Simulation summary

WCl₄ (space group C2/m), geometry: r2SCAN-rVV10; RPA; cohesive energy: 3.55 eV per atom; vs expt.: cohesive energy = 3.76 eV per atom (heats of formation)
ordered CaGe₀.₇₅Si₀.₂₅ (space group Pmm2); r2SCAN; B_0: 53 GPa
ZrTi3Si4 (space group Cm), -1% uniaxial strain along [100]; MACE-MPA-0 (machine-learned potential); volume per atom: 15.6 Å³/atom
Ca₄Pd₂Ag₅ (space group P2/m); r2SCAN; 44 component of the elastic stiffness tensor in Voigt notation: 25.9 GPa; 55 component of the elastic stiffness tensor in Voigt notation: 16.7 GPa; 66 component of the elastic stiffness tensor in Voigt notation: 23.7 GPa; 15 component of the elastic stiffness tensor in Voigt notation: -7.1 GPa; 25 component of the elastic stiffness tensor in Voigt notation: 1.0 GPa; 35 component of the elastic stiffness tensor in Voigt notation: -0.5 GPa
Ca₂MgIn (space group Cmcm); r2SCAN (remark: metallic, and in good metals electrons carry most of the heat); ratio of bulk to shear moduli (K/G): 1.44; longitudinal wave velocity: 4.58 km s⁻¹; shear sound velocity: 2.75 km s⁻¹; average elastic wave velocity v_m: 3.04 km s⁻¹; Debye temperature: 291 K; minimum lattice thermal conductivity: 0.58 W m⁻¹ K⁻¹
KSi2P3 (space group C2/c), Si on P's site, site 8f at 0.13 0.19 0.32; DD-RSH-CAM; trap level E_t − E_v (1+/0): 0.45 eV; trap depth E_c − E_t (1+/0): 1.45 eV; trap level E_t − E_v (0/1−): 1.16 eV; trap depth E_c − E_t (0/1−): 0.74 eV
Ni₂PtFe (space group P4/mmm); PBEsol+SOC; net magnetization: 1.17 Bohr magnetons per atom
Ga3AlP4 (space group P-43m), C on P's site, in the growth that favours it most; r2SCAN with HSE06 band edges; E_form (E_F at midgap): 1.20 eV
AgIrS₂ (space group P2/c); r2SCAN; E above hull: 32 meV per atom; energy of cohesion: 4.34 eV per atom; theoretical density: 7.95 g/cc; formation energy with SOC: -0.365 eV per atom
fingerite (Cu₁₁V₆O₂₆); r2SCAN+U; volume per atom: 11.4 Å³/atom; vs expt.: volume = 11.49 Å³/atom (diffraction)
Sr₂ZnN₂ (space group I4/mmm), conduction-band electrons; r2SCAN + spin-orbit coupling (remark: The undoped crystal's own electrons and holes change the coefficient by 10 μV/K or more up to 10¹⁸ per cm³ at 900 K, and the second set's often at heavier doping and lower temperature too. Those values hang on the gap, and on giving electrons and holes the same relaxation time. r2SCAN usually makes a gap too narrow. HSE06 gives these bands a gap of 1.64 eV); maximum power factor divided by relaxation time at 300 K with a Seebeck coefficient magnitude of at least 100 μV/K: 16 ×10¹⁰ W/(m K² s)
1T-Sc₂CCl₂ (space group P3̄m1); LDA; volume per atom: 16.9 Å³/atom
BaAl(BO₃)F₂ (space group P6̄2c), Eu_Ba defect, at the chemical potential limit most favorable to the defect; r2SCAN with HSE06 band edges (remark: further charges may be stable); formation energy at the VBM for charge state -1: 8.47 eV; formation energy at the VBM for charge state -2: 16.41 eV; formation energy at the VBM for charge state -3: 25.02 eV
CsRbGe₂F₆ (space group Pm); G0W0+BSE; E_b (lowest direct exciton): 1.658 eV; lowest bright exciton energy: 4.766 eV; refractive index at 589 nm including excitonic effects: 1.585
RbNaPH (space group P3m1); HSE06; theoretical E_g (direct): 2.16 eV; bandgap calculated with spin–orbit coupling (SOC): 1.89 eV
Mo₂GaC MAX phase; r2SCAN; lattice parameter a: 3.063 Å; lattice parameter c: 13.07 Å; theoretical density: 8.556 g/cc; average nearest-neighbor distance: 2.275 Å; minimum distance from Mo to any other atom: 2.116 Å; vs expt.: a = 3.01, c = 13.18 Å (MAX phase), density = 8.79 g/cm³ (theoretical density from lattice parameters)